Simulation summary

1. Cr4OF11 (P-1): r2SCAN+U μ_0M_s 0.70 T
2. MoFe3 (Pm-3n): r2SCAN μ_0M_s 1.35 T, spin polarisation at the Fermi level -61 %
3. kroehnkite Na2Cu(SO4)2·2H2O: r2SCAN+U μ_0M_s 0.061 T
4. Ba4RhBi (C2/c): r2SCAN μ_0M_s 0.013 T, spin polarisation at the Fermi level -23 %
5. Zr6PtIn (Pm-3): r2SCAN μ_0M_s 0.022 T, spin polarisation at the Fermi level 0.0 %
6. Y2Ru3Al (R-3m): r2SCAN μ_0M_s 0.22 T, spin polarisation at the Fermi level 16 %
7. Fe4RhPt (F-43m): r2SCAN μ_0M_s 1.87 T, spin polarisation at the Fermi level -52 %
8. Co5Pt4 (I4/mmm): r2SCAN μ_0M_s 1.12 T, spin polarisation at the Fermi level -46 %
9. Y3Sc4 (C2/m): r2SCAN μ_0M_s 0.032 T, spin polarisation at the Fermi level -12 %
10. GdNb2N4 (Cmcm): r2SCAN μ_0M_s 0.97 T, spin polarisation at the Fermi level -20 %
11. Na2PuCl5 (Cmcm): r2SCAN+U μ_0M_s 0.23 T
12. CsMnS3 (P-1): r2SCAN+rVV10 μ_0M_s 0.26 T, spin polarisation at the Fermi level 100 %
13. Ti3SbTe3 (P63/m): r2SCAN+rVV10 μ_0M_s 0.061 T, spin polarisation at the Fermi level 0.0 %
14. K4Cu3Br10 (I4/mmm): r2SCAN+rVV10 μ_0M_s 0.011 T, spin polarisation at the Fermi level -15 %
15. Y12Ni6Si (Im-3): r2SCAN μ_0M_s 0.038 T, spin polarisation at the Fermi level -9 %
16. BaCu(CO3)F2 (Pbcm): r2SCAN μ_0M_s 0.12 T
17. La4Ag2In5 (P2/m): r2SCAN μ_0M_s 0.024 T, spin polarisation at the Fermi level 9 %
18. GdPd3 (Pm-3m): r2SCAN (remark: the magnetic order is undecided) μ_0M_s 0.00 T, abs(P(E_F)) 0.00 %, FM stabilisation energy against the most favourable competing order -1 meV per magnetic atom; vs experimental value: saturation moment per atom = 1.75 μB (cubic AuCu3 type, 1.8 K, isothermal magnetisation)
19. CsFe2PdBr8 (P1): r2SCAN+U+rVV10 μ_0M_s 0.21 T
20. YCo4B (P6/mmm): r2SCAN μ_0M_s 0.71 T, spin polarisation at the Fermi level -24 %; vs experimental value: saturation moment per atom = 0.442 μB (CeCo4B type, 4.2 K)
21. TlBa7(BO3)6 (R-3): r2SCAN μ_0M_s 0.024 T, spin polarisation at the Fermi level -99 %
22. Mg3Ni2Pd (P4/mmm): r2SCAN μ_0M_s 0.068 T, spin polarisation at the Fermi level 25 %
23. MgCr2O2(PO4)2 (Fddd): r2SCAN+U μ_0M_s 0.30 T, spin polarisation at the Fermi level 100 %
24. Co2Pt (Immm): r2SCAN μ_0M_s 1.35 T, spin polarisation at the Fermi level -72 %
25. Fe5Pd6Pt (Immm): r2SCAN μ_0M_s 1.29 T, spin polarisation at the Fermi level -52 %
26. Sr3La (P-6m2): r2SCAN μ_0M_s 0.056 T, spin polarisation at the Fermi level 34 %
27. RbHgPuS3 (Cmcm): r2SCAN+rVV10 μ_0M_s 0.36 T
28. Ti4Pd3Zn2 (P-3m1): r2SCAN μ_0M_s 0.14 T, spin polarisation at the Fermi level 1 %
29. MnAu6Ga (C2/m): r2SCAN μ_0M_s 0.39 T, spin polarisation at the Fermi level 1 %
30. VNi2Pt2 (C2/m): r2SCAN μ_0M_s 0.14 T, spin polarisation at the Fermi level -47 %
31. NaMgZn2F8 (C2/m): r2SCAN μ_0M_s 0.083 T, spin polarisation at the Fermi level -100 %
32. NaPu3S4 (Cmmm): r2SCAN μ_0M_s 1.07 T, spin polarisation at the Fermi level 93 %